First-principles data

1. MgCoP4O12 in C2/c: r2SCAN+U V/N 12 A^3/atom
2. C17H10Br2F2N6 in P2_1/m: r2SCAN+rVV10 E_hull 369 meV/atom, energy of cohesion 5.10 eV per atom, calculated density 1.99 g/cc
3. wurtzite-stannite Cu2CdGeS4 in Pmn21, +1.6% uniaxial strain along [001], other dimensions held: sX-LDA computed band-gap energy 1.8 eV [lab value: unstrained Cu2CdGeS4 (orthorhombic wurtzite-like, Pmn21): band gap = 2.05 eV (quoted from earlier experiment)]
4. ordered Ba0.75Sr0.25Te in Cmmm: r2SCAN+rVV10 ΔE(VB1–VB2) 0.00 eV